DFT results

According to DFT-r2SCAN, BaSrGa4O8 (Imm2) has a stiffness coefficient c11 of 136 GPa, a stiffness coefficient c12 of 53.7 GPa, a stiffness coefficient c13 of 48.2 GPa, a stiffness coefficient c22 of 171 GPa, a stiffness coefficient c23 of 69.7 GPa and a stiffness coefficient c33 of 139 GPa.

At the DFT-r2SCAN level, Ca₃PN (Pm3̄m) shows an effective mass of electrons of 0.40 m_e.

At the r2SCAN+U+rVV10 level, W₄PCl₁₁ (P1) shows a distance between the nearest phosphorus and chlorine atoms of 2.04 Å and a distance between the nearest tungsten and chlorine atoms of 2.45 Å.

According to r2SCAN+U, NiPd₂F₈ (C2/m) has an electron effective mass mn* (density of states) of 5.7 m_e, an effective density of states in the conduction band at 300 K of 3.4e+20 cm^-3, an energy offset of the next same-spin conduction band of 0.09 eV, a valence-band hole effective mass of 4.7 m_e, a valence band DOS mass of 8.3 m_e and a VB effective density of states at 300 K of 5.9e+20 cm^-3.

According to r2SCAN with HSE06 band edges, S vacancy in Rb2Ag4S3 (C2/m) (site 4i at 0.03 0 0.77) (remark: further charges may be stable) has a zero-phonon line for electron capture in charge state +2 of 0.52 eV, a Franck–Condon shift for electron capture at charge +2 of 0.72 eV, a mean phonon energy of the q → q − 1 electron-capture transition with q = +2 of 12 meV, a lower bound on the electron–phonon coupling strength (Huang–Rhys S) for electron capture at defect charge +2 of 58.3 and a classical electron capture barrier ΔEb (initial charge +2) of 0.01 eV.

At the DFT-r2SCAN level, Nb14WMn (P4/mmm) shows an incompressibility of 168 GPa.

At the DFT-r2SCAN level, ordered Mg₂Sn₀.₇₅Ge₀.₂₅ (Pm3̄m) shows an energy above the hull (EAH) of 12 meV/atom, an atomization energy per atom of 2.55 eV/atom, a ρ of 3.49 g/cm³ and a formation enthalpy with spin-orbit coupling of -0.272 eV/atom.

According to DFT-r2SCAN, the (114) face of Ca₂Cu₂Si (I4/mmm) has an E_vac − EF of 2.78 eV.

According to DFT-HSE06, the tellurium–cadmium complex (Te_P–Cd_Ga) in GaP has a binding energy of the complex (positive = bound) for Cd_Ga′ + Te_P• ⇌ (Cd_Ga-Te_P)× of 0.49 eV.

At the DFT-HSE06 level, the (001) face of ScIrAl₂ (Cmcm) (film thickness 3.5 Å) (remark: doubtful: it includes the strain energy of another functional's geometry) shows a surface energy per unit area of 1.85 J/m2.

At the DFT-r2SCAN level, CaFe₅As₃ (P2₁/m) shows a main component Vzz of the EFG tensor at Ca of 0.62 ×10²¹ V/m², a ηQ(Ca) of 0.90, a Ca NQCC (absolute value) of 0.607 MHz and a frequency of the uppermost Ca NQR line of 0.119 MHz.

At the r2SCAN+U+rVV10 shifted to the HSE06 gap level, CrRe₂O₈ (C2/m) shows an index of refraction at 589 nm along a principal axis tilted 30° from a of 0.52, a refractive index at 28° from [001] at a wavelength of 589 nm of 2.22 and a refractive index at 589 nm for light polarized along b of 2.34.

At the DFT-HSE06 level, Sn₂TeSe₄S₂ (C2) (remark: doubtful: it includes the strain energy of another functional's geometry) shows a heat of formation of -0.22 eV/atom.

According to DFT-r2SCAN, SrPd₂As₂ (I4/mmm) has a real dielectric function ε1(633 nm) of -3.2 and an imaginary part of the dielectric function at 633 nm of 10.

According to r2SCAN+rVV10, Y₆CrBi₂ (P6̄2m) has a plasma frequency of 1.88 eV, an RMS Fermi velocity of 2.76 ×10⁵ m/s, a ρ0λ product of 40.9 ×10⁻¹⁶ Ω m², a minimum plasma energy ħω_p of 1.46 eV, a max. plasma freq. of 2.51 eV and a ρ0λ along the best axis of 21.3 ×10⁻¹⁶ Ω m².

At the DFT-r2SCAN level, Rb₂TiOs₃O₁₂ (C2) shows an energy above the hull (EAH) of 29 meV/atom, an atomization energy per atom of 5.25 eV/atom, a ρ of 6.25 g/cm³ and a formation enthalpy with spin-orbit coupling of -1.666 eV/atom.

According to SevenNet-0 (machine-learned potential), the (101) surface of Ti4NiZn (P4/mmm) (11.4 Å film) has a surface energy per unit area of 1.89 J/m2.

At the DFT-r2SCAN level, SrIr2B2 (Fddd) shows a L* (CIELAB colour) of 70, a CIELAB red-green coordinate a* of 0.00, a color parameter b* of -1 and a CIE 1976 a,b chroma of 1.

According to DFT-r2SCAN, a random alloy of Hf2Ge0.5Si0.5 (I4/mcm) has a volume per atom of 18.9 A^3/atom.

According to DFT-r2SCAN, In₂Sn (Fm3̄m) (with the lattice vectors of In₂Ge) has an average nearest-neighbor distance of 2.956 Å and a Sn-site bond length averaged over the 8 nearest neighbours of 2.956 Å.

According to DFT-r2SCAN, FeCo3 (P63/mmc) has a normalized volume derivative of the magnetic moment, (V/M)(dM/dV) of 0.72 and a bulk modulus B of 174 GPa.

At the DFT-r2SCAN level, CsLiOsH₆ (Cm) shows a hole effective mass along b of 1.0 m_e.

At the DFT-HSE06 level, MgAl2Te2S2 (R-3m) shows a theoretical lowest direct bandgap of 3.64 eV and a theoretical band gap including spin-orbit coupling of 2.80 eV.

According to DFT-r2SCAN, BaCrF₆ (Fm3̄m) has a net spin moment of 0.25 μB per atom.

At the PET-OMAD-S (machine-learned potential) level, AuPd₂Zn (I4/mmm) shows a volume per atom of 14.8 A^3/atom.

According to r2SCAN+U, ilmenite NiTiO₃ has a largest atomic magnetic moment of 1.69 μ_B, a magnetisation μ0M of 0.00 T and a lowest energy among non-FM spin configurations, referenced to FM of -2 meV per magnetic atom. When it is measured, the ordered moment is 2.25 μB (ilmenite, for Ni) and the saturation moment per atom is 0.446 μB (in a saturating field, 1.5 K, pulsed-field magnetisation).

According to DFT-r2SCAN, Sr₂InNbO₆ (Fm3̄m) has an effective mass of electrons of 3.10 m_e.

According to r2SCAN+U, ordered SrW₀.₅Mo₀.₅O₃ (P2₁/c) has an incompressibility of 171 GPa.

According to PBEsol + spin-orbit coupling, tetradymite-type Hf2PTe2 (R-3m) has an energy below which phonons contribute half of the electrical resistivity at 77 K of 11 meV.

At the DFT-r2SCAN level, EuAl₃(BO₃)₄ (C2) shows a rigidity modulus of 65.2 GPa, an elastic modulus of 176 GPa, a Poisson's ratio (μ) of 0.35, a ρ of 4.27 g/cm³, a bulk modulus B of 187 GPa and an A^U of 3.4.

According to r2SCAN + spin-orbit coupling, p-type transport in CoPdP (P4/nmm) (remark: The undoped crystal's own electrons and holes change the coefficient by 10 μV/K or more up to 10²¹ per cm³ at 300 K, up to 10²¹ at 600 K and up to 10²¹ at 900 K, and the second set's often at heavier doping and lower temperature too. Those values, of which some even have their sign reversed, hang on the overlap, and on giving electrons and holes the same relaxation time. r2SCAN can close a real gap. HSE06 gives these bands no gap) has a Seebeck coefficient α for a doping density of 1e+18/cm³ at 600 K of -37 μV K⁻¹, a Seebeck coefficient α for a doping density of 1e+19/cm³ at 600 K of -37 μV K⁻¹, a Seebeck coefficient α for a doping density of 1e+20/cm³ at 600 K of -36 μV K⁻¹ and a Seebeck coefficient α for a doping density of 1e+21/cm³ at 600 K of -9 μV K⁻¹.

At the DFT-r2SCAN level, Sr₂Sc₂O₅ (Imma) shows a theoretical bandgap energy of 2.92 eV.